Calculated properties

Formula, Space group, Case, Functional, Remark, Largest single-site spin moment (m_max) [Bohr magnetons], lab value
Ag₅MnO₄, "Pmn2₁, No. 31", -, PBE+U, -, 3.810, -
ilmenite-type manganese metastannate, -, +1.5% uniaxial strain along [1-100], PBE+U, -, 4.606, -
VS₂ (vanadium disulfide), -, two-dimensional crystal, PBE+D3(BJ), -, 0.868, -
Ca₂FeNbO₆, "P4/mmm, No. 123", -, DFT (PBEsol), doubtful, 2.189, -
PbFe₂HfO₆, "R3, No. 146", -, WC, -, 3.471, -
WMoO4, P-6m2, "neutral Mo interstitial, 24-atom cell", DFT-LDA, -, 0.001, -
calcite-type iron borate, -, -, revPBE, -, 3.768, "ordered moment = 4.7 μB (for Fe, at 77 K)"
Lu₅Fe₁₅C₄, "P4/mmm, No. 123", -, DFT (PBE), -, 2.370, -
Mn₅S₄Se, "R3m, No. 160", on the lattice of Cd5S4Se, DFT (PBEsol), -, 4.427, -
LiCrCO₄, "Pnma, No. 62", -, PBE+U, -, 2.990, -
MnFeC₂O₆, "R3̄, No. 148", 1 + 1 superlattice, r2SCAN meta-GGA, not the ground state, 4.569, -
beta-tin nitride, "P6₃/m, No. 176", "V_Sn (q = 0) center, 28-atom cell", DFT (PBE), doubtful, 0.708, -
La₂CoSnO₆, "Fm3̄m, No. 225", at 10 GPa, HSE06 hybrid DFT, -, 0.821, -
CoBr₂ (cobalt(II) bromide), -, "two-dimensional crystal, two layers, turned 180°, Br over a deeper Br", HSEsol, -, 2.635, -
V2MoWO8, P1, -, DFT (PBE), -, 1.621, -